First-principles data

Task: estimate the r2SCAN+rVV10 result for GaSr₄P₄ in P4₂/nmc, tetragonal.
Answer: avg. Im ε_inter for λ from 800 to 2500 nm 4.7

Task: estimate the r2SCAN result for SrB2O4 in P21/c (at 600 K).
Answer: single-grain lattice thermal conductivity κ_l (a axis, 100 nm grain) 2.5 W m-1 K-1, lattice thermal conductivity κ_L of an individual 100 nm crystallite along the b axis 4.2 W m-1 K-1 and lattice thermal conductivity κ_L of an individual 100 nm crystallite along the c axis 4.9 W m-1 K-1

Q: What does Boltzmann equation in r2SCAN, with Te's mass set to 79 give for Cu₂GeTeS₂ in Imm2, orthorhombic (temperature: 300, mass of: Te, mass: 79.0)?
A: The directionally averaged κ_L at 300 K from the r2SCAN phonon BTE with one element's mass altered is 5.11 W m-1 K-1, the lattice thermal conductivity along the most conductive direction at 300 K (BTE, r2SCAN, atomic mass of one element changed) is 6.18 W m-1 K-1, the lowest directional κ_L at 300 K (r2SCAN, phonon BTE, mass of one element altered) is 4.55 W m-1 K-1, the κ_L,max/κ_L,min at 300 K (r²SCAN, BTE, mass of one element modified) is 1.36, the r2SCAN BTE isotope-pure κ_ph at T = 300 K, averaged over directions, with one element assigned a different mass is 5.15 W m-1 K-1 and the average phonon linewidth-to-frequency ratio at 300 K from the r2SCAN Boltzmann transport equation with the mass of one element modified is 2.86 %.

Task: estimate the r2SCAN result for BaPt6B3 in P1.
Answer: formation enthalpy -0.46 eV/atom

Q: What does r2SCAN give for Pd5P2 in C2/c?
A: The partial DOS of Pd 4d states at E_F per eV and Pd atom is 0.19 and the partial DOS of P 3p states at E_F per eV and P atom is 0.32.

Q: What does r2SCAN give for Sn₄PtIrSr₂ in Amm2, orthorhombic?
A: The density of states at the Fermi level with spin-orbit coupling is 0.37 per eV per atom.

Task: estimate the r2SCAN result for Ni₃Co₆MoTi₂ in R3m, rhombohedral.
Answer: average Ti Bader charge 1.43 e, average Mo Bader charge 0.69 e, average Co Bader charge -0.37 e and average Ni Bader charge -0.44 e

Task: estimate the r2SCAN with HSE06 band edges result for an Y vacancy in Ta₃YO₉ in P2₁/m, monoclinic (optimal growth conditions for forming the defect) (remark: By its imaginary polar vibration the perfect crystal would distort at 0 K, and these numbers are for the undistorted form).
Answer: defect formation energy at the valence band maximum (q = +1) 4.45 eV, defect formation energy at the valence band maximum (q = 0) 5.93 eV, defect formation energy at the valence band maximum (q = -1) 6.91 eV and defect formation energy at the valence band maximum (q = -3) 8.81 eV

Q: What does r2SCAN+SOC give for Y2In in P63/mmc (-1.2% uniaxial strain along [1-100])?
A: The calculated bandgap energy is 0.00 eV.

Task: estimate the PBEsol result for KAgCl3 in R-3c (-0.8% biaxial strain in the (0001) plane).
Answer: average DOS within approximately ±0.2 eV of the Fermi level 0.250 states/eV per atom, strain energy 0.524 meV/atom and half-trace of the in-plane stress tensor (compression negative) -0.396 GPa

Task: estimate the r2SCAN result for Al₂NiS₄ in P4₁22, tetragonal.
Answer: shear elastic modulus 54.1 GPa, elastic modulus (E) 138 GPa, ν 0.27, density ρ 3.28 g/cc, modulus of hydrostatic compression 101 GPa and elastic anisotropy index Aᵁ 0.60

Task: estimate the HSE06 + spin-orbit coupling result for electrons as charge carriers in CdMg₂O₃ in P3̄m1, trigonal.
Answer: max. power factor/τ (T = 300 K) 2.3 ×10¹⁰ W/(m K² s), max. power factor/τ (T = 600 K) 6.4 ×10¹⁰ W/(m K² s) and max. power factor/τ (T = 900 K) 11 ×10¹⁰ W/(m K² s)

Task: estimate the r2SCAN + spin-orbit coupling result for electrons in In3GaP4 in P-43m.
Answer: maximum PF/τ at 300 K with a Seebeck coefficient of at least 100 μV/K in magnitude 1.2 ×10¹⁰ W/(m K² s), maximum PF/τ at 600 K with a Seebeck coefficient of at least 100 μV/K in magnitude 6.6 ×10¹⁰ W/(m K² s) and maximum PF/τ at 900 K with a Seebeck coefficient of at least 100 μV/K in magnitude 19 ×10¹⁰ W/(m K² s)

Q: What does r2SCAN give for AuPt₆W in P4/mmm, tetragonal?
A: The density of states at the Fermi level with spin-orbit coupling is 0.63 per eV per atom.

Q: What does r2SCAN+rVV10 give for GaBa₆Sb₂ in P6̄2m, hexagonal?
A: The density of states at the Fermi level with spin-orbit coupling is 0.61 per eV per atom.

Task: estimate the r2SCAN+rVV10 result for (O2)Bi2F7 in C2/m.
Answer: magnitude of C_Q(O) 7.33 MHz and frequency of the uppermost O NQR line 2.07 MHz

Q: What does r2SCAN+U give for ZnMnO₅As in Pnma, orthorhombic?
A: The effective DOS N_v (T = 300 K) is 1.9e+19 per cm³, the E(VB) − E(VB−1) in the spin channel of the valence-band maximum is 0.48 eV and the E_VBM − E_VBM(opposite spin) is 1.36 eV.

Q: What does r2SCAN+rVV10 give for UAgBa₃S₆ in R3̄c, rhombohedral?
A: The V/N is 27.2 A^3/atom.

Task: estimate the r2SCAN result for MgAgLuTe₃ in R3m, rhombohedral (temperature: 300).
Answer: κ_L along the highest-κ direction at 300 K (r2SCAN, BTE) 1.16 W m-1 K-1, direction-averaged phonon thermal conductivity of the isotopically pure crystal at 300 K from the Boltzmann transport equation with r2SCAN 1.05 W m-1 K-1, 4ph scattering rate Γ_4ph normalised by the total rate for heat-carrying modes at 300 K (BTE with r2SCAN force constants) 32.8 %, phonon mean-free-path at a normalised accumulated thermal conductivity of 0.5 at 300 K (Peierls–Boltzmann equation, r²SCAN) 44.1 nm, lattice thermal conductivity κ_a at 300 K from r2SCAN BTE calculations 1.16 W m-1 K-1 and BTE-calculated b-direction phonon thermal conductivity κ_ph at 300 K in r2SCAN 1.16 W m-1 K-1

Experiment gives LiF (Fm-3m) a volume of 8.17 Å³/atom (diffraction).
Q: What does r2SCAN+D4 give for LiF in Fm-3m?
A: The V/N is 7.9 A^3/atom.

Q: What does r2SCAN give for Y₄InCBi in Cmcm, orthorhombic?
A: The DOS-weighted average of E − E_F over occupied C 2p states is -2.52 eV, the bismuth 6s occupation number per atom is 1.6, the DOS-weighted average of E − E_F over occupied Bi 6s states is -11.44 eV, the bismuth 6p occupation number per atom is 3.8 and the DOS-weighted average of E − E_F over occupied Bi 6p states is -2.99 eV.

Task: estimate the HSE06+D3, of the electrons alone, at long wavelengths result for Sb₂OSeS in P1̄, triclinic.
Answer: birefringence Δn 0.491 and refraction index 3.054

Q: What does r2SCAN give for GaZnCo₂ in P4/mmm, tetragonal?
A: The CIELAB lightness L* is 78, the a* is 0.00, the CIE b* is 4 and the metric chroma C*_ab is 4.

Task: estimate the r2SCAN result for RhNiCaAs₂ in I4̄m2, tetragonal.
Answer: magnitude of C_Q(Ni) 6.26 MHz, frequency of the uppermost Ni NQR line 3.13 MHz, principal EFG component V_zz at the Rh site 1.86 ×10²¹ V/m², η_Q(Rh) 0.00, principal EFG component V_zz at the As site 12.6 ×10²¹ V/m² and η_Q(As) 0.06

Task: estimate the r2SCAN + spin-orbit coupling result for SrBa₃Ge₂ in Ibam, orthorhombic (remark: The undoped crystal's own electrons and holes change the coefficient by 10 μV/K or more up to 10¹⁹ per cm³ at 300 K, up to 10¹⁹ at 600 K and up to 10²⁰ at 900 K, and the second set's often at heavier doping and lower temperature too. Those values, of which some even have their sign reversed, hang on the gap, and on giving electrons and holes the same relaxation time. r2SCAN usually makes a gap too narrow. HSE06 gives these bands a gap of 0.24 eV).
Answer: intrinsic S at 300 K -114 uV/K, intrinsic S at 600 K -48 uV/K and intrinsic S at 900 K -17 uV/K

Task: estimate the r2SCAN result for BiFr₃F₆ in P2₁/c, monoclinic.
Answer: principal EFG component V_zz at the Bi site 2.76 ×10²¹ V/m², η_Q(Bi) 0.43, magnitude of C_Q(Bi) 28.2 MHz and frequency of the uppermost Bi NQR line 4.63 MHz

Q: What does r2SCAN give for BiGa₄Au₃Ba₂ in P4̄m2, tetragonal?
A: The interband ε_2 at 3 eV is 13 and the interband ε_2 at 5 eV is 5.7.

Task: estimate the r2SCAN with HSE06 band edges result for S vacancy in Mg3ZnS4 in P-43m (in the growth that favours it most).
Answer: ΔH_f (E_F = E_VBM + E_g/2) 2.34 eV

Q: What does r2SCAN+rVV10 give for C₈H₂₀Cl₄MoO₂ in P2₁/c, monoclinic?
A: The magnitude of C_Q(O) is 10.3 MHz and the frequency of the uppermost O NQR line is 2.91 MHz.

Task: estimate the r2SCAN+rVV10 on a learned potential's paths result for Sb migration by the interstitial mechanism in zinc-blende InSb in F-43m (path: the easiest).
Answer: activation barrier for hopping 0.19 eV

Task: estimate the HSE06 result for the Sn-vacancy pair (Sn_In–V_O) in bixbyite indium oxide.
Answer: binding energy of the complex for Fermi level at the host's own trapped hole's level (isolated defects minus complex) -0.94 eV, binding energy of the complex for E_F at midgap (isolated defects minus complex) -0.94 eV, binding energy of the complex for E_F at the CBM (isolated defects minus complex) -0.05 eV and binding energy of the complex for neutral defects (isolated defects minus complex) -0.05 eV

Q: What does r2SCAN+rVV10 shifted to the HSE06 gap give for C₁₅H₁₁ClN₄ in P1̄, triclinic?
A: The principal refractive index at 589 nm (15° from b) is 1.60, the n (λ = 589 nm, E at 28° to a) is 2.03 and the principal refractive index at 589 nm (axis inclined 30° to c) is 2.89.